inverse spinel nickel gallate (Imma) by r2SCAN+U (remark: without scattering by spins) → a-axis lattice thermal conductivity κ_lat at 300 K (r2SCAN+U, phonon BTE) 35.77 W m-1 K-1, b-axis lattice thermal conductivity κ_l at T = 300 K from Boltzmann transport theory at the r²SCAN+U level 35.39 W m-1 K-1, κ_L along c at 300 K (r2SCAN+U, phonon BTE) 36.80 W m-1 K-1, lattice thermal conductivity along the most conductive direction at 300 K (BTE, r2SCAN+U) 36.80 W m-1 K-1, average lattice thermal conductivity of the isotopically pure crystal at 300 K (BTE, r2SCAN+U) 36.56 W m-1 K-1 [lab value: NiGa2O4 (alloy, Fd-3m): thermal conductivity 4 W/(m K) (film, 40 nm, 295 K, time-domain thermoreflectance)]
triclinic O8TiV3 (P1) by r2SCAN+U (remark: without scattering by spins) → a-axis lattice thermal conductivity κ_lat at 300 K (r2SCAN+U, phonon BTE) 8.13 W m-1 K-1, b-axis lattice thermal conductivity κ_l at T = 300 K from Boltzmann transport theory at the r²SCAN+U level 6.74 W m-1 K-1, κ_L along c at 300 K (r2SCAN+U, phonon BTE) 6.26 W m-1 K-1, lattice thermal conductivity along the most conductive direction at 300 K (BTE, r2SCAN+U) 8.19 W m-1 K-1, average lattice thermal conductivity of the isotopically pure crystal at 300 K (BTE, r2SCAN+U) 7.06 W m-1 K-1